Calculated properties

Hf-Cu compound Hf₄Cu₃ (space group I4/mmm, tetragonal) by PET-OMAD-S (machine-learned potential) => volume 17.1 Å³/atom
Hf-Al compound Hf₂Al (space group Amm2, orthorhombic) by GGA-PBEsol => volume 19.8 Å³/atom
defect chalcopyrite HgGa2S4 (space group I-4) by GGA-PBE => volume 23.7 Å³/atom; vs measured: volume = 22.21 Å³/atom (diffraction)
Y-Au compound YAu₃ (space group P6₃/mmc, hexagonal) by r²SCAN => volume 20.1 Å³/atom
niobium molybdenum telluride NbMoTe₄ (space group Amm2, orthorhombic), +1.6% uniaxial strain along [100] by r²SCAN+rVV10 => volume 26.6 Å³/atom
Mg-Rh-In compound Mg₃RhIn (space group C2/m, monoclinic) by r²SCAN => volume 20.3 Å³/atom
Cu-Al compound Cu₃Al (space group I4/mmm, tetragonal) by SG4 => volume 12.0 Å³/atom
tin zirconium chloride SnZrCl₆ (space group R3̄, rhombohedral) by HSE06 => volume 29.2 Å³/atom
gold tin bismuth antimonide Au₃Sn₆BiSb₂ (space group C2/m, monoclinic), +1.5% uniaxial strain along [001] by r²SCAN => volume 26.2 Å³/atom
vanadium tungsten germanide V₃W₃Ge₂ (space group R32, rhombohedral) by r²SCAN => volume 14.2 Å³/atom
radium lead selenide Ra₄PbSe₅ (space group I4, tetragonal) by r²SCAN+rVV10 => volume 37.6 Å³/atom
Y3InTe (space group P21/m) by r²SCAN+rVV10 => volume 29.4 Å³/atom